Computed values

formula; space group; system; method; remark; result; measured
Pm-3n V3Sb(100) on I4/mcm Ba3SiO5(001); -; -; r²SCAN+rVV10; -; "shortest distance across 1.95 Å; interface dipole 3.52 eV"; -
Pb2VF8; C2/m; -; HSE; -; sizes of the largest moments within atomic spheres (V) 0.76 μB; -
cubic LiSr4B3N6; Im-3m, cubic; -; OFR2; -; "theoretical widest gap near the Fermi level 2.188 eV; theoretical gap between filled and empty levels 2.188 eV"; -
monoclinic IrSnTe4; P2/m, monoclinic; -; r²SCAN+D3(BJ); -; density of states within about 0.2 eV of the Fermi level 0.328 states/eV per atom; -
Sc3RuIr2Ga3; P-62m; -; PET-OMAD-S (machine-learned potential); -; energy of formation -0.79 eV/atom; -
Nb2CS2; R-3m; -; optB86b-vdW; -; volume 15.9 Å³/atom; volume = 15.76 Å³/atom (diffraction)
triclinic BiNiO(AsO4); P-1, triclinic; at T = 300 K; r²SCAN+U; -; "lattice thermal conductivity (a) 5.3 W/(m K); lattice thermal conductivity (b) 4.7 W/(m K); lattice thermal conductivity (c) 4.9 W/(m K)"; -
AuCr on an a-SiO2 substrate; -; -; r²SCAN with HSE06 band edges; "a learned potential made the glass; doubtful"; hole barrier 4.911 eV; -
orthorhombic CuBSe2; Pna21, orthorhombic; -; r²SCAN; -; isochoric specific heat at 298 K 0.366 J/(g K); -
tetragonal NaAcTc2O8; I-4, tetragonal; -; HSE; -; theoretical least direct gap 1.78 eV; -
orthorhombic CaMnRhAsP; Imm2, orthorhombic; -; PET-OMat-S (machine-learned potential); -; "highest zone-centre vibration of the computed cell 386.9 cm⁻¹; energy of mixing from CaMnRhP2 and CaMnRhAs2 in the I-4m2 structure 0.717 meV/atom"; -
orthorhombic Cu4Au; Immm, orthorhombic; -; r²SCAN; -; "interband ε2 (0.5 eV) 79; interband ε2 (0.75 eV) 24; interband ε2 (1 eV) 10; interband ε2 (1.25 eV) 4.6; interband ε2 (1.5 eV) 3.0; interband ε2 (2 eV) 8.8"; -
tetragonal Sr6Al7O16F; I-42d, tetragonal; Li substitutional on Sr, defect on 8d at 0.64, 0.25, 0.12, under the growth conditions where it forms most easily; r²SCAN with HSE06 band edges; further charges may be stable; formation energy with Fermi level in mid gap 1.40 eV; -
trigonal Ni5Be4Si2; P-3m1, trigonal; -; phonons alone in r²SCAN, at 300 K; -; mean free path of electrons at 300 K in r2SCAN 12.5 nm; -
trigonal CaPdTeO6; P-31c, trigonal; -; r²SCAN; -; "electron Frohlich coupling 4.99; electron polaron binding 303 meV; hole Frohlich coupling 4.16; hole polaron binding 260 meV; mean longitudinal polar phonon 58 meV"; -
hexagonal SrGaGe; P63/mmc, hexagonal; -; r²SCAN, intrinsic part, bands filled at 300 K; two meshes differ by 13; spin Hall conductivity in r2SCAN with the spin along its own flow 22 ħ/e S/cm; -
monoclinic Ca8In2Bi; C2/m, monoclinic; -; r²SCAN; -; net spin moment (with spin-orbit coupling) 0.39 μB per formula unit; -
cubic MgZn3Se4; P-43m, cubic; -; r²SCAN; -; "mean linear thermal expansion at 300 K 7.4 ppm/K; mean linear thermal expansion from 300 to 1000 K 8.0 ppm/K; fully quasi harmonic thermal expansion at 300 K 7.7 ppm/K; mean Gruneisen parameter at 300 K 0.81; thermal pressure at 300 K 1.3 MPa/K; zero point swelling 0.43 % of volume"; -
tetragonal Mn3NbFe2; P4/mmm, tetragonal; -; GGA-PBEsol; -; "transverse speed of sound in a polycrystal 3.049 km/s; elastic Debye temperature 447.3 K"; -
Ta2As4O15; P21; -; r²SCAN; -; net moment 0.00 μB/atom; -
Ag2CrF6; P-1; -; HSE; -; sizes of the largest moments within atomic spheres (Cr) 1.70 μB; -
orthorhombic TiSnO4; Cmm2, orthorhombic; -; HSE; -; "theoretical least direct gap 3.61 eV; theoretical band gap with spin-orbit coupling 3.61 eV"; -
rutile SnO2; P42/mnm, tetragonal; Na substitutional on Sn; DD-RSH-CAM; -; "transition level above valence band (-1/-2) 2.89 eV; transition level below conduction band (-1/-2) 1.25 eV; transition level above valence band (-2/-3) 3.10 eV; transition level below conduction band (-2/-3) 1.05 eV"; -
triclinic Ag2Au3; P-1, triclinic; -; r²SCAN; -; "states at the Fermi level per eV per atom of its element (Ag 4d) 0.041; states at the Fermi level per eV per atom of its element (Au 5d) 0.074"; -